Within r2SCAN, a neutral Si vacancy defect in Nb5Ru4Si4 (niobium ruthenium silicide) in I4/m (Si-rich growth conditions) is found to have a formation energy of the unrelaxed defect of 4.10 eV and a change in net magnetic moment of 0.0 Bohr magnetons.

Within r2SCAN, KCu3P3O8F6 in C2/c is found to have a net magnetic moment μ of 0.14 μ_B/atom.

Within r2SCAN, CrMo2Os6Si3 (chromium molybdenum osmium silicide) in Immm (at the lattice parameters of CrMo2Fe6Si3) (remark: doubtful: it relaxed to a cell whose proportions differ from the given one's by over 8%) is found to have a lowest zone-center optical phonon frequency (negative if imaginary) of 96.87 1/cm.

Within PBEsol, YAgSeS in P3m1 (superlattice with a 3 + 3 repeat) is found to have a one-third of the trace of the high-frequency dielectric tensor of 8.099, a long-wavelength index of refraction (isotropic average) of 2.846 and an optical anisotropy Δn (ne − no) of -0.052.

Ta3Se4S2 in P3m1 was studied in r2SCAN+rVV10, where its atomic volume equals 22.0 Å³/atom.

Ag6Au2Sb in Immm was studied in r2SCAN, where its unscreened plasma frequency equals 5.67 eV, its Fermi velocity vF (rms) equals 9.21 ×10⁵ m/s, its ρ0 × λ equals 15.1 ×10⁻¹⁶ Ω m², its lowest Drude plasma frequency equals 5.01 eV, its plasma frequency along the direction where it is highest equals 6.77 eV and its product of resistivity and electron mean free path along the most favourable axis equals 10.7 ×10⁻¹⁶ Ω m².

F on the S site in CuGa2AsS2 in I-4m2 was studied in r2SCAN with HSE06 band edges (remark: further charges may be stable), where its (+1/-1) thermodynamic transition level above the valence band edge equals 0.91 eV and its (+1/-1) thermodynamic transition level below the conduction band edge equals 0.25 eV.

C2H13B11KNO in C2/m was studied in r2SCAN+rVV10, where its principal component of the electric field gradient at the potassium site equals -2.41 ×10²¹ V/m², its η of the EFG at K equals 0.37, its absolute value of eQV_zz/h at the potassium nucleus equals 3.52 MHz, its highest NQR transition frequency for K equals 1.80 MHz, its principal component of the electric field gradient at the oxygen site equals -13.2 ×10²¹ V/m² and its η of the EFG at O equals 0.46.

Ca2GeSi2 in C2/m was studied in r2SCAN, where its reflection dip wavelength λ_dip equals 570 nm and its dip reflectance equals 39 %.

Within r2SCAN+U, Sr3NbV2O9 (strontium niobium vanadium oxide) in P2 is found to have an effective mass of electrons along the crystallographic b axis of 7.4 mₑ and an electron mass 11° off the [101] direction of 9.8 mₑ.

Within r2SCAN, rock-salt ZrAs is found to have a calculated VBM–CBM gap of 0.00 eV. When ZrAs (P63/mmc) is measured, the band gap is 0 eV (metallic, no gap).

CoFeF6 in P-1 was studied in r2SCAN+U, where its magnetization equals 0.12 T.